Simulation summary

Within r²SCAN, H3K2Rb (space group Immm, no. 71) is found to have an energy above hull of 5 meV/atom, a cohesive energy of 1.85 eV/atom and a density of 1.91 g/cm³.

Within r2SCAN+rVV10, a sheet of NbW2S3Te3 (space group Cm) (2 layers) is found to have a cleavage energy of 0.36 J/m².

Within HSEsol, Cu4GeS6Sn (space group Cm, no. 8) is found to have a theoretical smallest direct gap of 0.557 eV.

When S2W (P63/mmc) at ambient pressure is measured, the thermal conductivity is 53 W/(m K) (bilayer), the thermal conductivity is 124 W/(m K) (in the basal plane, 295 K) and the thermal conductivity is 2.9 W/(m K) (along c, 295 K, frequency-domain thermoreflectance). Within rev-vdW-DF2, 3R-S2W (space group R3m, no. 160) (at 2 GPa) is found to have a lowest optical phonon at the zone centre (negative if imaginary) of 295.6 cm⁻¹, a mean lattice thermal conductivity at 300 K of 122.6 W/(m K), a lattice thermal conductivity across the c axis at 300 K of 180.6 W/(m K), a lattice thermal conductivity along the c axis at 300 K of 6.767 W/(m K) and a mean lattice thermal conductivity at 300 K with a single isotope of each element of 172.1 W/(m K).

Within r2SCAN+U, CaF7NiY (space group P21, no. 4) is found to have a density of 4.28 g/cm³.

CeO14P5 (space group P1, no. 1) was studied in r2SCAN+U shifted to the HSE06 gap, where its refractive index at long wavelengths equals 1.54, its electronic permittivity equals 2.38, its refractive index at 589 nm equals 1.55, its birefringence at long wavelengths equals 0.018, its birefringence at 589 nm equals 0.018 and its Abbe number equals 96.

Cd2PPb2Sb3 (space group C2, no. 5) (on the lattice of Cd2Ge2Sb3P) was studied in HSE, where its theoretical band gap equals 0.00 eV.

BaCeZn2Si2 (space group P-3m1) was studied in r²SCAN, where its states at the Fermi level equals 0.64 per eV per atom.